DFT results

Crystal; Space group; Functional; Spin magnetic moment μ_S on the chromium atom [Bohr magnetons]; measured
spinel zinc thiochromite; Fd-3m, no. 227; B3LYP; 2.84; -
barium chromate(V); R-3m, no. 166; HSE06; 0.75; -
AlB2-type chromium diboride; -; vdW-DF2; 1.33; ordered moment = 0.5 μB (hexagonal C32 (AlB2-type), single crystal, for Cr, neutron scattering)
Cr3B4; Immm, no. 71; B3LYP; 2.29; -